formula  symmetry  system  theory  remark  V/N [Å³/atom]  experiment
Sn₃SeTe₂  I4/mmm, No. 139  at 1 GPa  r²SCAN  -  30.0  -
BiO₂F  P4/mmm, No. 123  -  r²SCAN  -  18.0  -
rock-salt RbI  Fm-3m  -  r²SCAN0  -  50.4  volume 49.21 Å³/atom (diffraction)
YScIrZn  F4̄3m, No. 216  -  r²SCAN-L  -  19.3  -
Sn₃O₅  P2₁/c, No. 14  -  r²SCAN+rVV10  -  13.8  -
RhPt₃In  Cmcm, No. 63  -  r²SCAN  -  15.8  -
V₂C  R3̄m, No. 166  -  PET-OMAD-S (machine-learned potential)  -  10.7  V2C (Pbcn): volume 10.99 Å³/atom (diffraction)
Ba₆AgIn₂N  P2₁/c, No. 14  -  r²SCAN  -  40.6  -
Mn2AlB2 MAB phase  Cmmm  +2% uniaxial strain along [100]  r²SCAN+rVV10  -  8.9  unstrained Mn2AlB2 (Cmmm): volume 9.35 Å³/atom (diffraction)
AsSeI  P2₁/c, No. 14  -  r²SCAN+D4  -  30.9  volume 30.09 Å³/atom (diffraction)
Ti₄InSiN₂  P6̄m2, No. 187  -  r²SCAN  -  13.3  -
RuAsPo  P2₁/c, No. 14  -  r²SCAN  -  21.2  -
CuFe₄AlS₈  R3m, No. 160  -  r²SCAN  -  17.5  -
K₂NaLiS₂  P4̄m2, No. 115  -  r²SCAN  -  23.8  -
Sc₂HfSi₂  P4/mbm, No. 127  -  r²SCAN  -  18.9  -
BaSrO₂  R3̄m, No. 166  -  HSEsol  -  18.5  -
BaSrYBiO₆  P222, No. 16  -  r²SCAN  -  15.4  -
VFe₄AlSn₂  R3̄m, No. 166  -  GGA-PBEsol  -  12.8  -
Co₁₂Si₁₈H  Amm2, No. 38  no spin  r²SCAN  -  12.2  -
Cu₂FeInS₄  I4̄2m, No. 121  -  r²SCAN  -  19.7  -
FeIr₄In₃  P4/mmm, No. 123  -  r²SCAN  -  16.0  -
CuMo₆Se₆  C2/m, No. 12  -  r²SCAN+rVV10  -  20.9  -
PdNiSn₄  P4/mmm, No. 123  at 6 GPa  PET-OMat-S (machine-learned potential)  -  20.7  -
BaLi₂O₂  I4₁/amd, No. 141  -  MACE-MPA-0 (machine-learned potential)  -  16.3  -
MnRhO₄  P2₁, No. 4  -  r²SCAN+D3(BJ)  doubtful  11.1  -
ZnInGaSeS2Te  P1  -  r²SCAN  -  26.1  -
SrNpBr6  R-3  -  r²SCAN+rVV10  -  34.9  -
TaIrCu  Imm2, No. 44  -  r²SCAN  -  14.5  -
SrGaN  P4/nmm  -1% uniaxial strain along [100]  rev-vdW-DF2  -  18.6  -
Hg₂Zn₃S₅  R3m, No. 160  -1% uniaxial strain along [1-100]  Stillinger-Weber (force field)  -  21.7  -
HgIrBr₆  C2/m, No. 12  -  r²SCAN+rVV10  -  28.6  -
Ag₄Al₃  R3̄m, No. 166  -  DFT-LDA  -  16.0  -